First-principles data

- SnLa2O2Se3 in Pnma: r2SCAN hole mass (along a) 1.4 m_e, hole mass (along c) 1.4 m_e, hole mass (along b) 1.4 m_e
- Ag2NbS8P2 in Pnma, at the r2SCAN geometry: mTASK computed least direct gap 2.47 eV
- dithorium oxide phosphate in Cmce, thorium self-interstitial: r2SCAN with HSE06 band edges emission width at 300 K (hole capture at charge +1) 0.71 eV
- strontium thioaluminate in Fddd: an estimate of Ce³⁺'s light (r2SCAN+U ΔSCF and a learned potential's force constants) estimated Stokes shift of Ce³⁺ 0.09 eV, estimated width of each of Ce³⁺'s two emission bands at 300 K 118 meV
- Fe-Au-Al compound Fe2AuAl in P4mm: r2SCAN absorption of a small sphere in water (400 to 700 nm) 18 μm²/μm³, absorption of a small sphere in water (700 to 1350 nm) 5.7 μm²/μm³
- polar orthorhombic hafnia-structured ZrO2(210)–K(110) interface: r2SCAN+rVV10 with HSE06 band edges electron barrier 0.76 eV
- Cs2Na3LiP2 in Pm: r2SCAN volume 30.4 Å³ per atom
- Y3Si3O10F in P2_1/c: r2SCAN volume 12.4 Å³ per atom; vs experiment: volume 12.29 Å³/atom (diffraction)
- PbZrO3 in Amm2, (100) surface, ending in half a plane of PbO over ZrO2, from the bulk band edges: r2SCAN surface ionization energy 5.86 eV
- CuAu14Al in Amm2: r2SCAN plasma frequency 6.75 eV, rms Fermi velocity 10.3 ×10⁵ m/s, resistivity times mean free path 11.7 ×10⁻¹⁶ Ω m², lowest plasma frequency 6.55 eV, highest plasma frequency 7.01 eV, resistivity times mean free path along best axis 10.9 ×10⁻¹⁶ Ω m²
- rubidium calcium chloride RbCa2Cl5 in Immm, external pressure of 4.5 GPa: HSE06+BSE binding energy of the lowest direct exciton 0.864 eV, refractive index at 589 nm with excitons 1.873
- hexalithium uranate in R-3m, at a temperature of 300 K: r2SCAN frequency below which heat is carried in 100 nm grains (50%) 84 cm-1, frequency below which heat is carried in 100 nm grains (90%) 254 cm-1